Calculated properties

| Compound | Space group | Case | measured | Theory | Remark | Result |
|---|---|---|---|---|---|---|
| orthorhombic Y₃Au₄In₂ | Amm2 | - | - | r2SCAN | - | C44 41.4 GPa; C55 46.4 GPa; C66 47.5 GPa |
| tetragonal As₂O₅ | - | silicon-on-arsenic substitution, Wyckoff position 4a (0.72, 0.72, 0) | - | r²SCAN with HSE06 band edges | further charges may be stable | zero-phonon transition energy for electron capture by the q = 0 defect 2.41 eV; d_FC (electron capture, initial charge state 0) 1.19 eV; ⟨ħω⟩ (e⁻ capture, initial q = 0) 73 meV; lower bound on the electron–phonon coupling strength (Huang–Rhys S) for electron capture at defect charge 0 16.3; classical ΔE_b for nonradiative electron capture at charge 0 0.31 eV; peak photon energy emitted if electron capture by the 0 charge state is radiative 1.21 eV |
| monoclinic K₂CaPbF₆ | P2₁/c | - | - | r2SCAN | - | mean Bader effective charge Q_B of K 0.89 e; mean Bader effective charge Q_B of Ca 1.67 e; mean Bader effective charge Q_B of Pb 1.58 e; mean Bader effective charge Q_B of F -0.84 e |
| orthorhombic KCaIBr₂ | Cmcm | - | - | r²SCAN+rVV10 | - | avg. Bader vol. (K) 22.1 Å3; avg. Bader vol. (Ca) 14.0 Å3; avg. Bader vol. (I) 51.2 Å3; avg. Bader vol. (Br) 41.5 Å3 |
| triclinic C₄₆H₂₆Br₆N₈O₁₂ | P-1 | - | - | DD-r²SCANH | - | calculated E_g 3.38 eV |
| triclinic Ag₇NbS₆ | P1 | - | - | r2SCAN | - | DOS effective mass m_d* of the conduction band 0.26 m₀; effective density of states for electrons at T = 300 K 3.4e+18 per cm³; energy separation between the two lowest conduction bands 0.37 eV; hole effective mass 0.86 m₀; hole density-of-states effective mass 1.5 m₀; effective DOS N_v (T = 300 K) 4.6e+19 per cm³ |
| monoclinic Sc₃Cu₂Zn₄ | C2/m | - | - | r2SCAN | - | V_zz(Cu) 6.35 ×10²¹ V/m²; asymmetry parameter of the electric field gradient at Cu 0.20; size of the Cu NMR quadrupolar coupling C_Q 33.8 MHz; Cu NQR frequency ν_NQR (highest line) 17.0 MHz |
| LiHf2N3 | Cmcm | - | - | r2SCAN | - | m_e* along c 0.20 m₀; electron effective mass m_e* along the b direction 0.24 m₀; electron effective mass m_e* along the a direction 1.6 m₀ |
| SrBiVO5 | P-1 | - | - | r2SCAN | - | V/N 15.9 A^3/atom |
| amorphous Ga2O3 | - | S on O's site, mean over sites | - | HSE06 | this method failed its lab check; a learned potential made the glass; only 1 of 6 sites gave a value | acceptor ionization energy (0/-) 4.05 eV; (0/-) defect level below the bottom of the conduction band -0.19 eV |
| tetragonal Ta₂WCo₉ | P4/mmm | - | - | r2SCAN | - | ρ × λ (worst axis) 23.3 ×10⁻¹⁶ Ω m²; degree of transport spin polarisation -25 % |
| monoclinic ordered Rb₂Li₂CuGaSe₂.₅S₁.₅ | C2 | neutral gallium monovacancy | - | r2SCAN | - | vacancy-induced change in total magnetic moment 3 Bohr magnetons |
| monoclinic BaPb₂V₆O₁₈ | C2 | - | - | PBEsol | - | reciprocal of the direction-averaged inverse hole effective mass 3.868 m₀; Voigt–Reuss–Hill shear modulus 20.60 GPa; Hill-averaged Young's modulus 54.19 GPa; highest zone-center phonon frequency of the computed cell 964.9 1/cm; Voigt-Reuss-Hill Poisson ratio ν_VRH 0.316; polycrystalline P-wave velocity 4.024 km s⁻¹ |
| 3R-MoSe₂ | R3m | iron-on-molybdenum substitution | - | r²SCAN+rVV10 with HSE06 band edges | - | zero-phonon transition energy for electron capture by the q = 0 defect 0.78 eV; d_FC (electron capture, initial charge state 0) 0.09 eV; ⟨ħω⟩ (e⁻ capture, initial q = 0) 20 meV; lower bound on the electron–phonon coupling strength (Huang–Rhys S) for electron capture at defect charge 0 4.4; classical ΔE_b for nonradiative electron capture at charge 0 1.36 eV; peak photon energy emitted if electron capture by the 0 charge state is radiative 0.69 eV |
| tetragonal VMoO₅ | P4/n | - | ordered moment 0.41 μB (for V, 2 K, neutron powder diffraction) | r2SCAN | - | electronic DOS in a window of about ±0.4 eV centered on the Fermi energy 0.088 states/eV per atom; spin polarisation in the vicinity of the Fermi level 44.05 %; largest atomic spin magnetic moment 0.896 Bohr magnetons |
| CsRbSr2Bi2 | P4mm | - | - | LC-ωPBE | - | calculated lowest direct bandgap 5.448 eV |